Simulation summary

- Rb6OBr4 (R-3c, #167): r2SCAN+rVV10 C_V,m at 50 K 172 J/(mol K), C_V,m at 100 K 233 J/(mol K), C_V,m at 200 K 262 J/(mol K), C_V,m at 298 K 268 J/(mol K), C_V,m at 600 K 273 J/(mol K), C_V,m at 1000 K 274 J/(mol K)
- CuGa5Se8 (P-42m, #111): r²SCAN C_V,m at 50 K 116 J/(mol K), C_V,m at 100 K 228 J/(mol K), C_V,m at 200 K 308 J/(mol K), C_V,m at 298 K 330 J/(mol K), C_V,m at 600 K 344 J/(mol K), C_V,m at 1000 K 347 J/(mol K)
- Rb6I5 (C2/m, #12): r2SCAN+rVV10 C_V,m at 50 K 214 J/(mol K), C_V,m at 100 K 257 J/(mol K), C_V,m at 200 K 270 J/(mol K), C_V,m at 298 K 273 J/(mol K), C_V,m at 600 K 274 J/(mol K), C_V,m at 1000 K 274 J/(mol K)
- Ba2SrFe2O6 (I4/mmm, #139): r2SCAN+U C_V,m at 50 K 43 J/(mol K), C_V,m at 100 K 113 J/(mol K), C_V,m at 200 K 197 J/(mol K), C_V,m at 298 K 232 J/(mol K), C_V,m at 600 K 262 J/(mol K), C_V,m at 1000 K 270 J/(mol K)
- NiPt2O6 (P-31m, #162): r2SCAN+U C_V,m at 50 K 21.6 J/(mol K), C_V,m at 100 K 61.2 J/(mol K), C_V,m at 200 K 125.1 J/(mol K), C_V,m at 298 K 164.7 J/(mol K), C_V,m at 600 K 206.1 J/(mol K), C_V,m at 1000 K 217.8 J/(mol K)
- Sr2Al2GeO7 (P21): r²SCAN C_V,m at 50 K 36 J/(mol K), C_V,m at 100 K 95 J/(mol K), C_V,m at 200 K 172 J/(mol K), C_V,m at 298 K 217 J/(mol K), C_V,m at 600 K 271 J/(mol K), C_V,m at 1000 K 288 J/(mol K)
- Ca2PtRhO6 (C2/m): r²SCAN C_V,m at 50 K 19 J/(mol K), C_V,m at 100 K 67 J/(mol K), C_V,m at 200 K 147 J/(mol K), C_V,m at 298 K 190 J/(mol K), C_V,m at 600 K 232 J/(mol K), C_V,m at 1000 K 243 J/(mol K)
- LiMnVO4 (Cmcm, #63): r2SCAN+U C_V,m at 50 K 15.4 J/(mol K), C_V,m at 100 K 53.2 J/(mol K), C_V,m at 200 K 104.3 J/(mol K), C_V,m at 298 K 130.2 J/(mol K), C_V,m at 600 K 159.6 J/(mol K), C_V,m at 1000 K 168.7 J/(mol K)
- CuMg30AlO32 (P4/mmm): r²SCAN C_V,m at 50 K 38 J/(mol K), C_V,m at 100 K 269 J/(mol K), C_V,m at 200 K 858 J/(mol K), C_V,m at 298 K 1178 J/(mol K), C_V,m at 600 K 1472 J/(mol K), C_V,m at 1000 K 1549 J/(mol K)
- CaPtIn (Pnma, #62): r²SCAN C_V,m at 50 K 32.7 J/(mol K), C_V,m at 100 K 57.6 J/(mol K), C_V,m at 200 K 69.6 J/(mol K), C_V,m at 298 K 72.6 J/(mol K), C_V,m at 600 K 74.1 J/(mol K), C_V,m at 1000 K 74.7 J/(mol K)
- CaFeF5 (P21/c): r2SCAN+U C_V,m at 50 K 30.1 J/(mol K), C_V,m at 100 K 74.9 J/(mol K), C_V,m at 200 K 126.7 J/(mol K), C_V,m at 298 K 147.7 J/(mol K), C_V,m at 600 K 166.6 J/(mol K), C_V,m at 1000 K 171.5 J/(mol K)
- AgP15 (P-1, #2): r2SCAN+rVV10 C_V,m at 50 K 70 J/(mol K), C_V,m at 100 K 152 J/(mol K), C_V,m at 200 K 278 J/(mol K), C_V,m at 298 K 334 J/(mol K), C_V,m at 600 K 381 J/(mol K), C_V,m at 1000 K 392 J/(mol K)
- LaIn3 (Pm-3m, #221): r²SCAN C_V,m at 50 K 59.2 J/(mol K), C_V,m at 100 K 86.0 J/(mol K), C_V,m at 200 K 96.0 J/(mol K), C_V,m at 298 K 98.0 J/(mol K), C_V,m at 600 K 99.2 J/(mol K), C_V,m at 1000 K 99.6 J/(mol K)
- Ag2CdSiSe2S2 (Fmm2): r²SCAN C_V,m at 50 K 76.8 J/(mol K), C_V,m at 100 K 126.4 J/(mol K), C_V,m at 200 K 168.8 J/(mol K), C_V,m at 298 K 183.2 J/(mol K), C_V,m at 600 K 195.2 J/(mol K), C_V,m at 1000 K 197.6 J/(mol K)
- SrTb2S4 (Pnma, #62): r²SCAN C_V,m at 50 K 50.4 J/(mol K), C_V,m at 100 K 107.1 J/(mol K), C_V,m at 200 K 150.5 J/(mol K), C_V,m at 298 K 163.1 J/(mol K), C_V,m at 600 K 171.5 J/(mol K), C_V,m at 1000 K 173.6 J/(mol K)
- diantimony tritelluride (Sb2Te3) (P-3m1, #164): r2SCAN+rVV10 C_V,m at 50 K 74.5 J/(mol K), C_V,m at 100 K 107.5 J/(mol K), C_V,m at 200 K 120.0 J/(mol K), C_V,m at 298 K 122.5 J/(mol K), C_V,m at 600 K 124.0 J/(mol K), C_V,m at 1000 K 124.5 J/(mol K) [measured: Sb2Te3 (R-3m): heat capacity 120 J/(mol K)]
- CrSnSe3 (P2_1/m, #11): r2SCAN+rVV10 C_V,m at 50 K 42.5 J/(mol K), C_V,m at 100 K 85.5 J/(mol K), C_V,m at 200 K 112.0 J/(mol K), C_V,m at 298 K 118.5 J/(mol K), C_V,m at 600 K 123.0 J/(mol K), C_V,m at 1000 K 124.0 J/(mol K)
- LiLa2MoO6 (P2_1/c, #14): r2SCAN+U C_V,m at 50 K 37 J/(mol K), C_V,m at 100 K 90 J/(mol K), C_V,m at 200 K 165 J/(mol K), C_V,m at 298 K 201 J/(mol K), C_V,m at 600 K 235 J/(mol K), C_V,m at 1000 K 244 J/(mol K)
- SrRh2As2 (I4/mmm): r²SCAN C_V,m at 50 K 43.5 J/(mol K), C_V,m at 100 K 85.5 J/(mol K), C_V,m at 200 K 112.0 J/(mol K), C_V,m at 298 K 118.5 J/(mol K), C_V,m at 600 K 123.0 J/(mol K), C_V,m at 1000 K 124.0 J/(mol K)
- YSbF8 (P2_1/m, #11): r²SCAN C_V,m at 50 K 43 J/(mol K), C_V,m at 100 K 101 J/(mol K), C_V,m at 200 K 171 J/(mol K), C_V,m at 298 K 204 J/(mol K), C_V,m at 600 K 236 J/(mol K), C_V,m at 1000 K 244 J/(mol K)
- Na2Co(HPO3)2 (P2_12_12_1, #19): r2SCAN+U C_V,m at 50 K 39 J/(mol K), C_V,m at 100 K 103 J/(mol K), C_V,m at 200 K 169 J/(mol K), C_V,m at 298 K 207 J/(mol K), C_V,m at 600 K 266 J/(mol K), C_V,m at 1000 K 296 J/(mol K)
- monoclinic nickel diphosphide (NiP2): r²SCAN C_V,m at 50 K 7.5 J/(mol K), C_V,m at 100 K 24.9 J/(mol K), C_V,m at 200 K 50.4 J/(mol K), C_V,m at 298 K 61.5 J/(mol K), C_V,m at 600 K 71.1 J/(mol K), C_V,m at 1000 K 73.5 J/(mol K) [measured: NiP2 (cubic pyrite type, Pa-3): heat capacity 66.96 J/(mol K) (ceramic, 303.64 K, calorimetry with 4He cooling)]
- BaMgO2 (Cmcm, #63): r²SCAN C_V,m at 50 K 17.6 J/(mol K), C_V,m at 100 K 40.0 J/(mol K), C_V,m at 200 K 69.2 J/(mol K), C_V,m at 298 K 82.4 J/(mol K), C_V,m at 600 K 94.8 J/(mol K), C_V,m at 1000 K 98.0 J/(mol K)
- Ag5AuF8 (I-4, #82): r²SCAN C_V,m at 50 K 133 J/(mol K), C_V,m at 100 K 223 J/(mol K), C_V,m at 200 K 295 J/(mol K), C_V,m at 298 K 321 J/(mol K), C_V,m at 600 K 342 J/(mol K), C_V,m at 1000 K 346 J/(mol K)
- Sn(NH2)2F2 (C2/m): r2SCAN+rVV10 C_V,m at 50 K 21.6 J/(mol K), C_V,m at 100 K 49.5 J/(mol K), C_V,m at 200 K 90.0 J/(mol K), C_V,m at 298 K 117.9 J/(mol K), C_V,m at 600 K 160.2 J/(mol K), C_V,m at 1000 K 183.6 J/(mol K)
- Na2UO2(BO3) (Cmcm, #63): r2SCAN+U C_V,m at 50 K 40.5 J/(mol K), C_V,m at 100 K 90.9 J/(mol K), C_V,m at 200 K 142.2 J/(mol K), C_V,m at 298 K 167.4 J/(mol K), C_V,m at 600 K 201.6 J/(mol K), C_V,m at 1000 K 215.1 J/(mol K)
- Na2Cu2Si4O11 (P-1, #2): r²SCAN C_V,m at 50 K 48 J/(mol K), C_V,m at 100 K 131 J/(mol K), C_V,m at 200 K 251 J/(mol K), C_V,m at 298 K 319 J/(mol K), C_V,m at 600 K 414 J/(mol K), C_V,m at 1000 K 450 J/(mol K)
- delafossite KCeS2: r2SCAN+rVV10 C_V,m at 50 K 29.2 J/(mol K), C_V,m at 100 K 64.8 J/(mol K), C_V,m at 200 K 88.4 J/(mol K), C_V,m at 298 K 94.4 J/(mol K), C_V,m at 600 K 98.4 J/(mol K), C_V,m at 1000 K 99.2 J/(mol K)
- SbTeSe (C2/m, #12): r2SCAN+rVV10 C_V,m at 50 K 39.9 J/(mol K), C_V,m at 100 K 60.9 J/(mol K), C_V,m at 200 K 70.5 J/(mol K), C_V,m at 298 K 72.9 J/(mol K), C_V,m at 600 K 74.4 J/(mol K), C_V,m at 1000 K 74.7 J/(mol K)
- tellurium disulfide (TeS2) (C2, #5): r2SCAN+rVV10 C_V,m at 50 K 27.0 J/(mol K), C_V,m at 100 K 45.9 J/(mol K), C_V,m at 200 K 63.0 J/(mol K), C_V,m at 298 K 68.7 J/(mol K), C_V,m at 600 K 73.2 J/(mol K), C_V,m at 1000 K 74.1 J/(mol K)
- SnGe2As3 (C2/m): r2SCAN+rVV10 C_V,m at 50 K 48.0 J/(mol K), C_V,m at 100 K 94.8 J/(mol K), C_V,m at 200 K 130.8 J/(mol K), C_V,m at 298 K 140.4 J/(mol K), C_V,m at 600 K 147.6 J/(mol K), C_V,m at 1000 K 148.8 J/(mol K)
- SrCl2·2H2O (C2/c, #15): r2SCAN+rVV10 C_V,m at 50 K 36.0 J/(mol K), C_V,m at 100 K 79.2 J/(mol K), C_V,m at 200 K 121.5 J/(mol K), C_V,m at 298 K 142.2 J/(mol K), C_V,m at 600 K 170.1 J/(mol K), C_V,m at 1000 K 187.2 J/(mol K) [measured: heat capacity 38.3 cal/(mol K) for SrCl2(H2O)2 (277 to 366 K)]